First-principles data

According to SevenNet-l3i5 (machine-learned potential), La2PtSb2 [P63/mmc] has a volume per atom of 29.8 A^3/atom.

At the r2SCAN level, Ca8Pd2Zn [Cm] shows a volume per atom of 31.6 A^3/atom.

At the r2SCAN level, Y3RuB7 [Cmcm] shows a volume per atom of 11.7 A^3/atom.

At the optB88-vdW level, CuGe4Se3Te2 [I4mm] (at 3 GPa) shows a volume per atom of 23.3 A^3/atom.

According to r2SCAN+SOC, ZrGeSb [P4/nmm] (+1% uniaxial strain along [001]) has a volume per atom of 21.3 A^3/atom.

At the r2SCAN level, BaCu2As2 [I4/mmm] shows a volume per atom of 20.8 A^3/atom.

According to rVV10, H2As2ZrO6 [P-3] has a volume per atom of 13.1 A^3/atom.

According to r2SCAN, V2Ni3Pd2 [C2/m] has a volume per atom of 12.4 A^3/atom.

At the PET-OMAD-S (machine-learned potential) level, ordered AlSb0.8As0.2 [R-3m] shows a volume per atom of 21.9 A^3/atom.

According to r2SCAN+rVV10, CsCl-type uranium monobismuthide has a volume per atom of 28.0 A^3/atom. Experiment gives UBi (Fm-3m) a volume of 32.22 Å³/atom (diffraction).

According to r2SCAN, ZrPd2Cd [Fm-3m] has a volume per atom of 17.6 A^3/atom.

At the r2SCAN level, Ba2LaSbO6 [C2/m] shows a volume per atom of 16.2 A^3/atom.

At the r2SCAN level, ScBe4C2N [R3m] shows a volume per atom of 8.0 A^3/atom.

At the PBEsol level, Hf5In4Al [P4/mmm] shows a volume per atom of 20.3 A^3/atom.

At the r2SCAN level, GdMgIn [P-62m] shows a volume per atom of 25.9 A^3/atom.

According to PBEsol, Al3PSb2 [Imm2] (+1.5% biaxial strain in the (001) plane) has a volume per atom of 26.4 A^3/atom.

At the PBEsol level, Ti4Co2LiIn4 [P2/m] shows a volume per atom of 17.1 A^3/atom.

At the r2SCAN level, CuAuGa [Ama2] shows a volume per atom of 14.8 A^3/atom.

According to PBEsol, MnCoAl5 [Cmcm] has a volume per atom of 13.7 A^3/atom.

According to rev-vdW-DF2, ordered WS1.5Se0.5 [P3m1] has a volume per atom of 18.9 A^3/atom.

At the PBEsol level, rhombohedral lithium niobate [R3c] shows a volume per atom of 10.5 A^3/atom. As measured, it has a volume of 10.62 Å³/atom (293 K, diffraction).

According to r2SCAN+rVV10, CsMgZnCl5 [C2/c] has a volume per atom of 27.4 A^3/atom.

At the r2SCAN+U level, KFe3(SO4)2(OH)6 [R-3m] shows a volume per atom of 10.2 A^3/atom.

At the r2SCAN level, MnAu2Zn3 [Cmmm] shows a volume per atom of 15.2 A^3/atom.